Calculated properties

Within r2SCAN, MnZn13 [C2/m] is found to have a volume of 14.4 Å³ per atom.

Ba2SrMgSe4 [P2/m] was studied in HSE06, where its volume equals 30.8 Å³ per atom.

Within PET-MAD-S 1.6+D3(BJ) (machine-learned potential), ordered Hg0.5Zn0.5Se [P-4m2] (at 6 GPa) is found to have a volume of 23.4 Å³ per atom.

When ScBiO3 (C2) is measured, the volume is 13.73 Å³/atom (diffraction). ScBiO3 [P-3m1] was studied in r2SCAN, where its volume equals 13.3 Å³ per atom.

Mg3In4Sn2 [C2/c] was studied in r2SCAN, where its volume equals 24.4 Å³ per atom.

AgCuMnCl6 [C2/c] was studied in r2SCAN+U, where its volume equals 22.3 Å³ per atom.

V4ZrC4 [I4/m] was studied in PBEsol, where its volume equals 10.5 Å³ per atom.

K2Fe2AlGaH12 [C2] was studied in PET-OMAD-S+D3(BJ) (machine-learned potential), where its volume equals 9.8 Å³ per atom.

Within r2SCAN+rVV10, CH3SnNO [Pnma] is found to have a volume of 13.4 Å³ per atom.

Within r2SCAN+rVV10, Ba2UTiTe7 [Pnma] is found to have a volume of 33.3 Å³ per atom.

Within PET-OMat-S (machine-learned potential), ordered Sn0.5Ge0.5 [Pmma] (at 4 GPa) is found to have a volume of 27.9 Å³ per atom.

Within r2SCAN, Nb4Ga3Al [Pmm2] is found to have a volume of 16.5 Å³ per atom.